Simulation summary

1. tetragonal Li2CuBN2 in P4_2/mnm: r2SCAN ρ 3.32 g/cm3, ΔE vs. competing phases 141 meV per atom, cohesive energy 4.46 eV per atom
2. cubic FeAg3 in Pm-3m: PBE (remark: not the ground state) density of states within about 0.4 eV of the Fermi energy 1.143 states/eV per atom, spin polarisation near the Fermi level -75.94 %, largest atomic spin magnetic moment 3.016 μB
3. elemental silver: rev-vdW-DF2 mean atomic volume 17.7 Å^3/atom [expt.: volume 16.87 Å³/atom (diffraction)]
4. Hg2GeO4 in Fddd: r2SCAN magnetization M 0.00 μB/atom
5. BaLa3Fe4O12 in Cm: r²SCAN+U ρ 6.59 g/cm3, ΔE vs. competing phases 21 meV per atom, N(EF) 0.09 per eV per atom
6. orthorhombic SrPdGa in Pnma: r2SCAN formation energy per atom -0.68 eV per atom
7. cubic Ba2NiNbO6 in Fm-3m: r2SCAN mean atomic volume 12.9 Å^3/atom
8. α-quartz beryllium difluoride: r2SCAN ρ 2.416 g/cm3, shortest interatomic distance involving Be 1.546 Å [expt.: BeF2 (amorphous): density 1.986 g/cm³ (298 K)]
9. rhombohedral Ni6H in R-3: r2SCAN formation energy per atom 0.06 eV per atom
10. trigonal TiReTc in P-3m1: r²SCAN, for the best-conducting or the mean polarisation (remark: above a zero of ε1 at 0.52 eV that is too damped to count) lowest plasmon energy ħω_p (highest-conductivity or averaged polarization) 12.09 eV
11. LiCuBr2, sheet, -0.5% uniaxial strain in its plane, at right angles to a shortest lattice vector: GLLB-SC calculated energy gap 5.01 eV
12. orthorhombic Zn4Se2STe in Pmm2: Stillinger-Weber (force field) mean atomic volume 23.5 Å^3/atom
13. ZrNbCN in P3m1: PBEsol ρ × λ (directional average) 21.62 10⁻¹⁶ Ω m², in-plane ρλ product 29.19 10⁻¹⁶ Ω m², c-axis resistivity–mean free path product 14.24 10⁻¹⁶ Ω m², Poisson's ratio (Voigt–Reuss–Hill average) 0.262, isotropic aggregate VP 8.060 km s⁻¹, aggregate shear-wave velocity VS 4.577 km s⁻¹
14. cubic Cs2NaLuF6 in Fm-3m: PBE ρ 5.01 g/cm3, ΔE vs. competing phases -44 meV per atom, cohesive energy 4.67 eV per atom
15. hexagonal LaMgCo4 in P6_3mc: r2SCAN formation energy per atom 0.09 eV per atom
16. zinc(II) selenide, biaxially strained by +1% in the (111) plane: PET-OMat-S (machine-learned potential) strain energy 1.749 meV per atom, average in-plane normal stress (+ tensile, − compressive) 1.164 GPa